| crystal | symmetry | system | functional | remark | result | observed |
|---|---|---|---|---|---|---|
| fergusonite LuTaO$_4$ | C2/c | O 1s XPS peak | HSE06 | - | binding energy from the valence band top 526.57 eV | - |
| Rb2SrHfO4 | P2/c | - | r2SCAN+U ΔSCF, scaled to measurement | - | estimated energy of Ce³⁺'s lowest 4f-5d absorption 2.36 eV | - |
| F6 H6 O2 Zr1 | C2/c | - | r2SCAN+rVV10 | - | rms displacement along one axis at 0 K (Zr) 0.036 Å; rms displacement along one axis at 0 K (O) 0.071 Å; rms displacement along one axis at 0 K (H) 0.131 Å; rms displacement along one axis at 0 K (F) 0.067 Å | - |
| Ag1 Au1 Cu2 Pd1 | C2/m | - | r2SCAN | - | states at Fermi level with spin-orbit coupling 0.29 per eV per atom | - |
| Hg1 Mn1 Te2 | R3m | - | r2SCAN+rVV10 | - | mean Bader basin volume (Hg) 31.2 Å³; mean Bader basin volume (Mn) 12.3 Å³; mean Bader basin volume (Te) 32.1 Å³ | - |
| Bi2 Cd1 Sn1 | Fm-3m | - | r2SCAN+rVV10 | - | reflectance (450 nm) 82 %; reflectance (550 nm) 76 %; reflectance (633 nm) 70 %; reflectance (650 nm) 67 % | - |
| Ge2 La2 N1 Sc2 | I4/mmm | - | HSE06 | - | volume 22.1 Å³/atom | - |
| Ni5S8 | F-43m | - | r2SCAN | - | absorption of a small sphere in water (400 to 700 nm) 20 μm²/μm³; absorption of a small sphere in water (700 to 1350 nm) 5.2 μm²/μm³ | - |
| In$_x$Al$_{1-x}$N (x = 0.0625)/Al$_x$Ga$_{1-x}$N (x = 0.25) heterojunction, strained to GaN (0001) | - | - | HSE06+SOC | this method failed a lab check: barrier for holes | hole barrier from the first layer into the second -0.324 eV | - |
| Te2 W1 | R3m | - | HSE06 | - | calculated least direct gap 1.46 eV; calculated band gap with spin-orbit coupling 0.96 eV; calculated least direct gap with spin-orbit coupling 1.06 eV | Te2 W1 (Pmn21): band gap 0.07 eV (nanostructure, 1 layer, micro-focus laser ARPES at 30-40 K) |
| YScAl3Si2 | Cm | - | r2SCAN | - | formation energy -0.54 eV/atom | - |
| As2 Sn2 Te5 | P-3m1 | - | r2SCAN+rVV10 | - | layer electron affinity 4.32 eV; layer thickness between outermost nuclei 14.35 Å; layer strain when freed -0.7 %; layer spacing in the crystal 17.03 Å; shortest contact between layers 3.69 Å | - |
| Ag2 O6 Pt1 Tl2 | C2/m | - | r2SCAN | - | energy above hull 65 meV/atom; cohesive energy 3.55 eV/atom; density 8.58 g/cm³; formation energy with spin-orbit coupling -0.571 eV/atom | - |
| Cs2Li2PaTe4 | C2/m | - | r2SCAN+rVV10 shifted to the HSE06 gap | - | calculated onset above band gap 1.14 eV; onset of direct absorption at 10 per μm 3.62 eV; direct absorption at 589 nm 0.00 per μm; efficiency of an ideal solar cell 0.5 μm thick by direct absorption 5.0 % | - |
| olivine-type NaEuGeO$_4$ | - | - | r2SCAN shifted to the HSE06 gap | - | onset of direct absorption at 1 per μm 3.68 eV; calculated onset above band gap 0.13 eV; onset of direct absorption at 10 per μm 3.74 eV; direct absorption at 589 nm 0.00 per μm; efficiency of an ideal solar cell 0.5 μm thick by direct absorption 0.7 % | - |
| SiO$_2$(001) (α-cristobalite type) covered by Cu$_3$Au(111) | - | - | r2SCAN+rVV10 with HSE06 band edges | - | electron barrier 3.56 eV | - |